compound; symmetry; case; theory; remark; result; lab value
HfFeSi; Pnma; -; LDA; -; formation energy from the elements -0.89 eV/atom; -
CoTaZrB6; Pmma; -; r2SCAN; -; "mass per unit volume 8.22 g/cm3; cohesive energy 6.84 eV/atom; density of states at the Fermi level 0.19 per eV per atom"; -
C49 HfSi2; -; -; PET-OMAD-S (machine-learned potential); -; atomic volume 15.9 A^3/atom; volume = 16.23 Å³/atom (diffraction)
PdCa3; Cmcm; -; PBEsol; -; atomic volume 30.2 A^3/atom; -
RhCaN; P4_2/mmc; -; PBEsol with the coupling to phonons; -; Sommerfeld coefficient 5.46 mJ/(mol K²); -
CrLi2N2; P2_1/c; -; r2SCAN; -; net magnetic moment μ 0.00 μB/atom; -
TlKSb2Te4; R-3m; -; derived from perturbation theory for the dielectric response (r2SCAN); -; "refractive index for light polarised along the slowest principal axis 4.59; average Sb BEC 6.13 e"; -
U3CaK4O12; Im-3m; -; PBE; -; formation energy from the elements -2.84 eV/atom; -
InGaSe2; R3m; -; r2SCAN+rVV10; -; atomic volume 26.9 A^3/atom; -
Cu3Co(110) slab; Pmmm; t_film = 8.1 Å; PBEsol; -; net magnetic moment μ 0.41 μB/atom; -
LuLiO2; I4_1/amd; compare: structure; LDA; -; "volume in the local-density approximation 11.28 A^3/atom; energy of formation ΔE_f (DFT-LDA) -3.238 eV/atom"; -
Mo3Ag; P4/mmm; -; r2SCAN; -; wavenumber of the lowest-lying optical phonon at the Brillouin zone centre (negative if imaginary) 141.0 cm^-1; -
Na3PO4; I-42m; -; r2SCAN; -; formation energy from the elements -2.33 eV/atom; Na3PO4 (P-421c): formation enthalpy = -1920 kJ/mol (298 K)
Cd5O4(OH)2; P-3m1; -; r2SCAN+D4; -; formation energy from the elements -1.24 eV/atom; -
SbAsF8; P1; -; r2SCAN+D4; -; mass per unit volume 3.77 g/cm3; -
Au2S; Pn-3m; under 2 GPa pressure; r2SCAN; doubtful; electron band mass 0.20 m0; -
Bi2O2BrCl; Imma; sheet, 2L; r2SCAN+D3(BJ); -; energy of cleavage 0.35 J/m^2; -
CsCl-type CsBr; Pm-3m; -; PBEsol; -; "mass per unit volume 4.646 g/cm3; mean nearest-neighbor separation 3.669 Å; cell parameter a 4.237 Å; average Br-site bond length (8 nearest neighbors) 3.669 Å"; density = 4.4353 g/cm³ (single crystal, 295 K), a = 4.286 Å (CsCl type, 298 K)
LiAlF4; P2/c; -; r2SCAN; -; formation energy from the elements -3.63 eV/atom; -
SnI2; Pnma; -; optB88-vdW; -; net magnetic moment μ 0.00 μB/atom; -
La3Ca2Tl3S8; R-3m; -; r2SCAN; -; formation energy from the elements -1.87 eV/atom; -
V; Im-3m; -; PBE; -; atomic volume 13.5 A^3/atom; volume = 13.73 Å³/atom (diffraction)
Zr7Zn; Fmm2; -; PBEsol; -; line resistivity at 8 nm linewidth and 300 K (square cross-section) 148.2 μΩ-cm; -
fcc La; -; -; PBEsol; -; atomic volume 33.3 A^3/atom; volume = 37.03 Å³/atom (diffraction)